First-principles data

crystal; space group; system; theory; remark; result; lab value
CuGaSnSe4; I-4; -; DD-RSH-CAM; -; calculated band-gap energy 1.7 eV; CuGaSnSe4 (tetragonal): band gap 1.42 eV
Na3MoO4Cl; P4/nmm; -; r²SCAN+D4; -; "a-axis length 7.429 Å; c-axis lattice parameter 5.287 Å"; a = 7.494, c = 5.341 Å (296 K, diffraction)
CuAgZn5; P4/mmm; -; r²SCAN; -; "reflectance dip wavelength 530 nm; reflectivity at the dip 61 %"; -
4H-PbI2; -; -; r²SCAN+rVV10; -; "r.m.s. amplitude of thermal vibration of Pb along the c-axis at T = 298 K 0.204 Å; square root of the mean-square displacement (MSD) of Pb along an axis normal to c at 298 K 0.158 Å; r.m.s. amplitude of thermal vibration of I along the c-axis at T = 298 K 0.168 Å; square root of the mean-square displacement (MSD) of I along an axis normal to c at 298 K 0.178 Å"; -
Sr3Ga2O6; I4/mmm; conduction-band electrons; HSE06+SOC; -; "thermopower S with 1e+18 carriers/cm³ at 600 K -484 uV/K; thermopower S with 1e+19 carriers/cm³ at 600 K -290 uV/K; thermopower S with 1e+20 carriers/cm³ at 600 K -122 uV/K"; -
Ag2CoScF7; Imma; -; r²SCAN+U; -; "occupation n_2p per F atom 5.7; centroid of the occupied F 2p PDOS (E_VBM = 0) -4.41 eV"; -
Tl2Mn2TiSe4; C2/m; -; r²SCAN; -; "electron mass 15° off the c-axis 1.1 m0; me* along b 2.9 m0; mn* at 15° to the bc-plane normal 3.0 m0"; -
Ca3MgSe4; P4/mmm; -; r²SCAN+rVV10; -; "energy above the ground-state hull 34 meV atom⁻¹; cohesive energy per atom 4.49 eV/atom; ρ 3.90 g/cm^3"; -
Co2ZrAl; Fm-3m; (110) surface, ending in Co2ZrAl over Co2ZrAl; r²SCAN; -; surface energy per unit area 2.2 J m⁻²; -
Ti2VCu; P4_2/mmc; -; r²SCAN; without LO-TO splitting; highest Γ-point phonon frequency 346 cm-1; -
Li2SnSe3·7H2O; P-1; -; HSE; -; "calculated smallest direct gap 3.06 eV; calculated energy gap including spin-orbit interaction 2.96 eV; calculated minimum direct band gap with spin-orbit coupling 3.03 eV"; -
1T-TiS2; -; +3.38% shear, axes [11-20] and [1-100]; HSE06+D3(BJ); without LO-TO splitting; highest Γ-point phonon frequency 415 cm-1; -
K2PbSnCl6; R3; -; MACE-MPA-0 (machine-learned potential); -; lowest optical-branch frequency at the BZ center (negative for an imaginary mode) 43.46 cm-1; -
rhombohedral BaTiF6(11-20) on zinc-blende ZnTe(110); -; -; r²SCAN+rVV10; -; "work of separation (WoS) 0.14 J m⁻²; closest atomic contact across the interface 2.48 Å; interface dipole -0.12 eV"; -
InGa5ScN7; R3m; -; GGA-PBEsol; -; calculated lowest direct band-gap energy E_dir 1.020 eV; -
BiHg2TaO3F3; Pc; -; r²SCAN+rVV10; -; bulk modulus B 70 GPa; -
monolayer MoSSe (Se side down) on NbSe2; -; -; r²SCAN+rVV10; -; "unrelaxed work of separation W_sep 0.310 J m⁻²; monolayer–substrate separation 3.42 Å; work function Φ of the contact 5.76 eV; E_vac(with sheet) − E_vac(without sheet) 0.359 eV"; -
LiPdInF6; P4_2nm; -; r²SCAN; -; "energy above the ground-state hull 22 meV atom⁻¹; cohesive energy per atom 3.90 eV/atom; ρ 4.92 g/cm^3"; -
HgZn2SeTe2; Imm2; uniaxial [010] strain of +1%; HSE; -; lowest optical-branch frequency at the BZ center (negative for an imaginary mode) 30.95 cm-1; -
largely disordered Be3Mg gate on amorphous Al2O3, interfacial oxygen 7 nm⁻²; -; -; r²SCAN; a learned potential made the glass; work function of the separated electrode 3.490 eV; -
Ag2Bi2S3Se; C2; constrained to the Ag2Tl2S3Se lattice; PET-MAD-S 1.6 (machine-learned potential); without LO-TO splitting; highest Γ-point phonon frequency 310 cm-1; -
HgGa4Sb4Te; R3m; Te antisite on the Sb site, Wyck. 3a, frac. coords. 0 0 0.05; r²SCAN+rVV10 with HSE06 band edges; -; "transition level ε(+1/0) measured from the VBM 0.57 eV; transition level ε(+1/0) measured down from the CBM 0.00 eV"; -
η-Mn3N2; I4/mmm; -; r²SCAN+SOC; -; "magnetic anisotropy energy density -1.68 MJ/m³; MAE -0.18 meV per magnetic atom"; -
Co2Ni6Rh; C2/m; -; r²SCAN; -; "Co 3d projected DOS at the Fermi level (states/eV per Co atom) 1.02; Ni 3d projected DOS at the Fermi level (states/eV per Ni atom) 0.82; Rh 4d projected DOS at the Fermi level (states/eV per Rh atom) 0.70"; -
YSiTe3; P-31m; temperature: 300 K; r²SCAN+rVV10; -; "median group velocity of heat-carrying phonons along the direction of lowest thermal conductivity 1.1 km s⁻¹; median relaxation time τ of the heat carriers in the most thermally resistive direction 56 ps"; -
RbIn4I5; I4/m; -; HSE; -; lowest optical-branch frequency at the BZ center (negative for an imaginary mode) 17.38 cm-1; -
Sc3NiRh2Ga3; P-62m; -; r²SCAN; -; "reflectance dip wavelength 640 nm; reflectivity at the dip 45 %"; -
CrFeIr2; Pmmm; -; r²SCAN; -; "Re εr at 633 nm wavelength -2.8; Im(ε) at 633 nm 41"; -
Sc3PtAl3Si2; P-62m; -; r²SCAN; -; "reflectance dip wavelength 390 nm; reflectivity at the dip 46 %"; -
NiZn7; Fm-3m; -2.4% biaxial strain parallel to (111); DFT-LDA; -; density of states within about 0.2 eV of the Fermi energy 0.279 states/eV per atom; -
Co2P3O10; P2_1/m; -; HSE; -; calculated band-gap energy 0.8 eV; -
BaW2O4(PO4)2; P2_1/c; -; r²SCAN; -; "energy above the ground-state hull 0.0 meV atom⁻¹; cohesive energy per atom 6.01 eV/atom; ρ 5.46 g/cm^3; SOC-corrected formation energy -2.538 eV/atom"; -